Ag2ZnBr4 in Aem2
functional: PET-MAD-S 1.6 (machine-learned potential)
mean atomic volume: 30 Å³ per atom

BaLaTcN4 in P2_1/m
functional: DFT (r2SCAN)
mean atomic volume: 19 Å³ per atom

MnCu4Au3 in Pmma
functional: DFT (r2SCAN)
mean atomic volume: 14 Å³ per atom

HfTi2Te6 in P-31c
functional: BEEF-vdW
mean atomic volume: 30 Å³ per atom

CaAu4In2 in I4/mmm, -3% biaxial strain in the (100) plane
functional: PET-OMat-S (machine-learned potential)
mean atomic volume: 21 Å³ per atom

Zr2TiAg3Zn3In3 in Cmm2
functional: hybrid DFT (HSE06)
mean atomic volume: 19 Å³ per atom

CdZn11Ti24O60 in Imm2
functional: DFT (r2SCAN)
mean atomic volume: 13 Å³ per atom

ordered In4SbAs0.5P1.5 in Pm
functional: DFT (PBEsol)
mean atomic volume: 24 Å³ per atom

Pt5Au3 in R-3m
functional: MACE-MPA-0 (machine-learned potential)
mean atomic volume: 16 Å³ per atom

KCN7 (potassium 5-azidotetrazolate) in P2_1/c
functional: DFT (r2SCAN)
mean atomic volume: 15 Å³ per atom
measured: volume = 14.36 Å³/atom (100 K, diffraction)

Zr5Si3 in I4/mcm
functional: DFT (r2SCAN)
mean atomic volume: 19 Å³ per atom
measured: Zr5Si3 (P63/mcm): volume = 18.71 Å³/atom (diffraction)

BaSnF6 (barium hexafluorostannate) in Fm-3m
functional: DFT (r2SCAN)
mean atomic volume: 24 Å³ per atom

Sr3Ti2O6 in I4/mmm
functional: PET-OMat-S (machine-learned potential)
mean atomic volume: 14 Å³ per atom

Ce2FeIr3Si4 in P-4m2
functional: DFT (r2SCAN)
mean atomic volume: 17 Å³ per atom

Cs3PO3S in P2_1/m
functional: DFT (r2SCAN)
mean atomic volume: 25 Å³ per atom

FeCo5Al4 in P4/mmm
functional: DFT (r2SCAN)
mean atomic volume: 11 Å³ per atom

ordered PbS0.25Se0.5Te0.25 in R3m
functional: hybrid DFT (HSE06)
mean atomic volume: 30 Å³ per atom

Mg5Ti in Pmma
functional: DFT (r2SCAN)
mean atomic volume: 21 Å³ per atom

InB4N5 in I-4
functional: DFT (PBEsol)
mean atomic volume: 7 Å³ per atom

CaZnO2 in P3121
functional: MACE-MPA-0 (machine-learned potential)
mean atomic volume: 14 Å³ per atom

C6H12N4O8Ge in P-1
functional: HSE06+D3(BJ)
remark: doubtful: the cell isn't fully relaxed
mean atomic volume: 10 Å³ per atom

Ga5BP4Sb2 in Pmm2
functional: DFT (PBEsol)
mean atomic volume: 21 Å³ per atom

YNiGe2 in Immm
functional: DFT (r2SCAN)
mean atomic volume: 17 Å³ per atom

GaTi3N4 in R3m
functional: DFT (r2SCAN)
mean atomic volume: 10 Å³ per atom